GGA-PBEsol predicts that AlN (aluminum nitride) (under 5 GPa pressure) (remark: without LO-TO splitting) has a top zone-centre optical mode of 734 1/cm. Measurements on AlN (F-43m) find a highest zone-centre phonon of 646 cm⁻¹ (film, infrared spectroscopic ellipsometry).
GGA-PBEsol gives LiF (lithium fluoride) (under 20 GPa pressure) (remark: without LO-TO splitting) a top zone-centre optical mode of 476 1/cm. When LiF (Fm-3m) at ambient pressure is measured, the highest zone-centre phonon is 305.2 cm⁻¹.
r²SCAN gives B2 MgAg (space group Pm-3m, cubic) (under biaxial strain of +3% in the (001) plane) (remark: doubtful: the k-mesh, or the interpolation on it, may be too coarse; without LO-TO splitting) a top zone-centre optical mode of 195 1/cm.
r²SCAN predicts that LiBF4 (space group Cmcm) (remark: without LO-TO splitting) has a top zone-centre optical mode of 1170 1/cm.
PET-OMat-S (machine-learned potential) gives HfVCSi (space group P4/mmm) (on the lattice of HfZrCSi) (remark: without LO-TO splitting) a top zone-centre optical mode of 439 1/cm.
HSE predicts that PON (phosphorus oxynitride) (space group Ima2, orthorhombic) (remark: without LO-TO splitting) has a top zone-centre optical mode of 1448 1/cm.
GGA-PBEsol predicts that antifluorite rubidium telluride (remark: without LO-TO splitting) has a top zone-centre optical mode of 83 1/cm.
PET-OMAD-S (machine-learned potential) gives YPtP (space group F-43m, cubic) (remark: without LO-TO splitting) a top zone-centre optical mode of 224 1/cm.
WC gives hexagonal diamond silicon (space group P63/mmc, hexagonal) (+2.25% shear, axes [1-100] and [11-20]) (remark: without LO-TO splitting) a top zone-centre optical mode of 512 1/cm. When unstrained Si (4-layer polytype, P63/mmc) is measured, the highest zone-centre phonon is 516 cm⁻¹ (powder, Raman at room temperature).
r²SCAN predicts that Na2(ClO4)Cl (space group P4/nmm) (remark: without LO-TO splitting) has a top zone-centre optical mode of 1125 1/cm.
r²SCAN predicts that NaAlSe2 (space group I-42d, tetragonal) (remark: without LO-TO splitting) has a top zone-centre optical mode of 381 1/cm.
PET-OMAD-S (machine-learned potential) gives LiSbTe2 (space group R-3m, rhombohedral) (remark: without LO-TO splitting) a top zone-centre optical mode of 239 1/cm.
r²SCAN predicts that BaMg2S3 (space group Cc, monoclinic) (remark: without LO-TO splitting) has a top zone-centre optical mode of 367 1/cm.
r2SCAN+rVV10 predicts that LiCa2LuSe4 (space group Cmmm) (remark: without LO-TO splitting) has a top zone-centre optical mode of 264 1/cm.
PW91 predicts that ScAlN2 (space group P4/mmm, tetragonal) (under biaxial strain of +3% in the (100) plane) (remark: without LO-TO splitting) has a top zone-centre optical mode of 559 1/cm.
PET-MAD-S 1.6 (machine-learned potential) predicts that Ta3NbC2 (space group P3m1, trigonal) (remark: without LO-TO splitting) has a top zone-centre optical mode of 611 1/cm.
PET-OMAD-S (machine-learned potential) predicts that HfMoN (space group P3m1) (remark: without LO-TO splitting) has a top zone-centre optical mode of 572 1/cm.
GGA-PBEsol gives NaCaVO4 (space group Cmcm) (remark: without LO-TO splitting) a top zone-centre optical mode of 898 1/cm.
r²SCAN predicts that GeS2 (space group I-42d) (remark: without LO-TO splitting) has a top zone-centre optical mode of 404 1/cm.
rev-vdW-DF2 predicts that Heusler LiAg2Sn (space group Fm-3m, cubic) (remark: without LO-TO splitting) has a top zone-centre optical mode of 268 1/cm.
PET-OMAD-S (machine-learned potential) predicts that HfTaCN (space group P4/mmm) (remark: without LO-TO splitting) has a top zone-centre optical mode of 606 1/cm.
GGA-PBEsol gives In3GaN4 (space group P-4m2) (remark: without LO-TO splitting) a top zone-centre optical mode of 603 1/cm.
bond-order (force field) gives zinc-blende GaAs (space group F-43m) (-2.4% uniaxial strain along [110]) (remark: without LO-TO splitting) a top zone-centre optical mode of 311 1/cm. Measurements on unstrained GaAs (F-43m) find a highest zone-centre phonon of 269.1 cm⁻¹ (polycrystal, 295 K, micro-Raman).
r2SCAN+rVV10 gives Sn3TeI2Br2 (space group P-3m1, trigonal) (remark: without LO-TO splitting) a top zone-centre optical mode of 155 1/cm.
PET-OMAD-S (machine-learned potential) predicts that rock-salt niobium monocarbide (under 7.5 GPa pressure) (remark: without LO-TO splitting) has a top zone-centre optical mode of 552 1/cm. Experimentally, NbC (Fm-3m) at ambient pressure has a zone-centre TO phonon of 17 THz, or 567 cm⁻¹ (zone-centre optical mode, TO and LO not distinguished).
LDA gives ZrPtGe (space group F-43m, cubic) (remark: without LO-TO splitting) a top zone-centre optical mode of 218 1/cm.
GGA-PBEsol predicts that PbTiO3 (PTO) (space group P4mm, tetragonal) (under biaxial strain of +2.25% in the (001) plane) (remark: without LO-TO splitting) has a top zone-centre optical mode of 598 1/cm. Experiment gives unstrained PbTiO3 (tetragonal, P4mm) a highest zone-centre phonon of 794 cm⁻¹ (single crystal, A1(LO3) mode, Raman).
GGA-PBE predicts that Al2AsSb (space group P-4m2, tetragonal) (remark: without LO-TO splitting) has a top zone-centre optical mode of 353 1/cm.
HSE predicts that SbCN3 (space group R-3c, rhombohedral) (remark: without LO-TO splitting) has a top zone-centre optical mode of 1368 1/cm.
PET-MAD-S 1.6 (machine-learned potential) predicts that ZnSe (zinc selenide) (remark: without LO-TO splitting) has a top zone-centre optical mode of 209 1/cm. In the lab, ZnSe (F-43m) shows a highest zone-centre phonon of 205 cm⁻¹ (zinc blende, powder, 300 K, Raman scattering).
r²SCAN predicts that AgInS2 (silver indium sulfide) (space group R-3m, rhombohedral) (remark: without LO-TO splitting) has a top zone-centre optical mode of 279 1/cm.
GGA-PBEsol gives PtCuAl3 (space group P3m1, trigonal) (remark: without LO-TO splitting) a top zone-centre optical mode of 375 1/cm.